First-principles data

CuMnIrO6 [C2/c] by r2SCAN+U shifted to the HSE06 gap → refractive index at 19° from [001] at a wavelength of 589 nm 3.68, b-axis refractive index at 589 nm 4.63, refractive index at 589 nm for light polarized at 17° to a 4.18
ZrOF2 (zirconyl fluoride) [Pca21] by r2SCAN+rVV10 shifted to the HSE06 gap → n_a(589 nm) 1.81, b-axis refractive index at 589 nm 1.81, refractive index for 589 nm light polarised parallel to the c-axis 1.83
TlCeI4 [C2/m] by r2SCAN+rVV10 shifted to the HSE06 gap → RI at 589 nm (almost normal to the bc plane) 2.00, b-axis refractive index at 589 nm 2.04, refractive index at 4° from [001] at a wavelength of 589 nm 2.11
Rb3KU2Se6 [C2/m] by r2SCAN+rVV10 shifted to the HSE06 gap → refractive index at 15° from [001] at a wavelength of 589 nm 2.09, refractive index at 589 nm for light polarized at 32° to a 2.30, b-axis refractive index at 589 nm 2.33
CaPaCl6 [C2/m] by r2SCAN+rVV10 shifted to the HSE06 gap → b-axis refractive index at 589 nm 1.70, refractive index at 35° from [001] at a wavelength of 589 nm 1.73, refractive index at 589 nm for light polarized at 50° to a 1.75
RbMgP [P4/nmm] by r2SCAN+rVV10 shifted to the HSE06 gap → ordinary index n_o at 589 nm (E ⊥ c) 2.68, refractive index for 589 nm light polarised parallel to the c-axis 2.62
NaLiSr2Br6 [R3] by r2SCAN+rVV10 shifted to the HSE06 gap → ordinary index n_o at 589 nm (E ⊥ c) 1.77, refractive index for 589 nm light polarised parallel to the c-axis 1.76
C6H6NO6PZn [P21/m] by r2SCAN+rVV10 shifted to the HSE06 gap → b-axis refractive index at 589 nm 1.54, refractive index at 589 nm for light polarized at 13° to a 1.80, refractive index at 12° from [001] at a wavelength of 589 nm 1.85
Pr3MoO7 [P212121] by r2SCAN+U shifted to the HSE06 gap → n_a(589 nm) 2.29, b-axis refractive index at 589 nm 2.29, refractive index for 589 nm light polarised parallel to the c-axis 2.40
MnAl2O4 (manganese aluminum oxide) [Imma] by r2SCAN+U shifted to the HSE06 gap → n_a(589 nm) 1.82, b-axis refractive index at 589 nm 1.83, refractive index for 589 nm light polarised parallel to the c-axis 1.81; vs measured: MnAl2O4 (spinel, Fd-3m): refractive index 1.848 (at 589 nm)
Zn3GeTe2F6 [C2] by r2SCAN shifted to the HSE06 gap → refractive index at 589 nm for light polarized at 11° to a 2.09, b-axis refractive index at 589 nm 2.16, refractive index at 15° from [001] at a wavelength of 589 nm 2.37
Tl2CuNbS4 [Fddd] by r2SCAN+rVV10 shifted to the HSE06 gap → n_a(589 nm) 3.05, b-axis refractive index at 589 nm 2.84, refractive index for 589 nm light polarised parallel to the c-axis 2.81
C14H8O3 [P21212] by r2SCAN+rVV10 shifted to the HSE06 gap → n_a(589 nm) 1.69, b-axis refractive index at 589 nm 2.14, refractive index for 589 nm light polarised parallel to the c-axis 2.04
(VO)2(SeO3)3 [P21/c] by r2SCAN shifted to the HSE06 gap → refractive index at 589 nm normal to the bc plane 2.14, refractive index for 589 nm light polarised parallel to the c-axis 2.18, b-axis refractive index at 589 nm 2.21
HgIn2SnBr4 [C2/m] by r2SCAN+rVV10 shifted to the HSE06 gap → refractive index at 29° from [001] at a wavelength of 589 nm 2.80, refractive index at 589 nm for light polarized at 52° to a 3.29, b-axis refractive index at 589 nm 3.66
K4SnTe2Se2 [Pnma] by r2SCAN+rVV10 shifted to the HSE06 gap → n_a(589 nm) 2.40, b-axis refractive index at 589 nm 2.24, refractive index for 589 nm light polarised parallel to the c-axis 2.39
TbCoH4 [Cmcm] by r2SCAN shifted to the HSE06 gap → n_a(589 nm) 3.29, b-axis refractive index at 589 nm 3.48, refractive index for 589 nm light polarised parallel to the c-axis 3.59
K4Ti2(PO4)F9 [P21/c] by r2SCAN shifted to the HSE06 gap → n_a(589 nm) 1.55, b-axis refractive index at 589 nm 1.58, refractive index along c* at a wavelength of 589 nm 1.58
CuGa3As2Se2 [P-4m2] by r2SCAN shifted to the HSE06 gap → ordinary index n_o at 589 nm (E ⊥ c) 3.31, refractive index for 589 nm light polarised parallel to the c-axis 3.55
BiFeO3 [C2/m] by r2SCAN+U shifted to the HSE06 gap → refractive index at 9° from [001] at a wavelength of 589 nm 2.55, b-axis refractive index at 589 nm 2.58, RI at 589 nm (almost normal to the bc plane) 2.67; vs measured: BiFeO3 (rhombohedral 3m perovskite, R3c): refractive index 2.836 (film, 47 nm, at 800 nm, in the basal plane, spectroscopic ellipsometry)
CoNb2O6 (cobalt niobate) [C2/m] by r2SCAN+U shifted to the HSE06 gap → b-axis refractive index at 589 nm 2.15, refractive index for 589 nm light polarised parallel to the c-axis 2.15, refractive index at 589 nm normal to the bc plane 2.35
Rb2In2Sb2O [C2/m] by r2SCAN+rVV10 shifted to the HSE06 gap → RI at 589 nm (almost normal to the bc plane) 2.86, refractive index at 10° from [001] at a wavelength of 589 nm 3.46, b-axis refractive index at 589 nm 4.38
HgCoPu2O8 [Cmmm] by r2SCAN+U shifted to the HSE06 gap → n_a(589 nm) 2.76, b-axis refractive index at 589 nm 2.76, refractive index for 589 nm light polarised parallel to the c-axis 2.81
Rb3Sr3IO8 [R-3m] by r2SCAN shifted to the HSE06 gap → ordinary index n_o at 589 nm (E ⊥ c) 1.73, refractive index for 589 nm light polarised parallel to the c-axis 1.74